DFT results

At the r2SCAN+DMFT at 600 K with a fixed double counting, paramagnetic level, antiperovskite manganese nickel nitride (Pm-3m) shows a paramagnet's gap by DMFT of 0.0 eV, a largest instantaneous local moment along one axis by DMFT of 3.23 μB and a paramagnet's largest lasting local moment along one axis by DMFT of 2.89 μB.
According to r2SCAN+DMFT at 600 K with a fixed double counting, paramagnetic, manganese monogermanide (P213) (double counting: fixed, bands: r2scan, kelvin: 600) has a paramagnet's gap by DMFT of 0.0 eV and an instantaneous local moment by DMFT of 2.64 μB. As measured, MnGe (P213) has a band gap of 0 eV (a metal, no gap).
According to PBEsol+DMFT at 600 K with J = 0.35 eV and a fixed double counting, paramagnetic, Nb3Cr3C (Fd-3m) (j: 0.35, double counting: fixed, bands: pbesol, kelvin: 600) has a paramagnet's gap by DMFT of 0.0 eV, a mass enhancement by DMFT of 1.14, an electronic heat capacity coefficient γ by DMFT, per formula unit of 4.0 mJ/(mol K²), a paramagnet's largest lasting local moment along one axis by DMFT of 0.08 μB and a largest instantaneous local moment along one axis by DMFT of 1.79 μB.
According to r2SCAN+DMFT at 600 K with a fixed double counting, paramagnetic, V-phase Ti4Ni4Si7 has a paramagnet's gap by DMFT of 0.0 eV, a mass enhancement by DMFT of 1.14, an electronic heat capacity coefficient γ by DMFT, per formula unit of 15.5 mJ/(mol K²), a largest instantaneous local moment along one axis by DMFT of 1.61 μB and a paramagnet's largest lasting local moment along one axis by DMFT of 0.11 μB.
According to PBEsol+DMFT at 600 K with a fixed double counting, paramagnetic, Hf2Ta2C3 (C2/m) has a paramagnet's gap by DMFT of 0.0 eV, a mass enhancement by DMFT of 1.04, an electronic heat capacity coefficient γ by DMFT, per formula unit of 5.2 mJ/(mol K²), a largest instantaneous local moment along one axis by DMFT of 1.63 μB and a paramagnet's largest lasting local moment along one axis by DMFT of 0.01 μB.
At the r2SCAN+DMFT at 600 K with a fixed double counting, paramagnetic level, Mo3Fe2C (P4132) (double counting: fixed, bands: r2scan, kelvin: 600) shows a paramagnet's gap by DMFT of 0.0 eV, a paramagnet's largest lasting local moment along one axis by DMFT of 1.11 μB and a largest instantaneous local moment along one axis by DMFT of 2.14 μB.
At the PBEsol+DMFT at 600 K with a fixed double counting, paramagnetic level, TaCoSi (Pnma) shows a paramagnet's gap by DMFT of 0.0 eV, a mass enhancement by DMFT of 1.23, an electronic heat capacity coefficient γ by DMFT, per formula unit of 1.9 mJ/(mol K²), a largest instantaneous local moment along one axis by DMFT of 1.38 μB and a paramagnet's largest lasting local moment along one axis by DMFT of 0.08 μB.
At the PBEsol+DMFT at 600 K with a fixed double counting, paramagnetic level, SrCa3Ti3VN8 (Pmm2) (double counting: fixed, bands: pbesol, kelvin: 600) shows a paramagnet's gap by DMFT of 0.0 eV, a mass enhancement by DMFT of 1.95, an electronic heat capacity coefficient γ by DMFT, per formula unit of 12.5 mJ/(mol K²), a paramagnet's largest lasting local moment along one axis by DMFT of 0.61 μB and a largest instantaneous local moment along one axis by DMFT of 1.68 μB.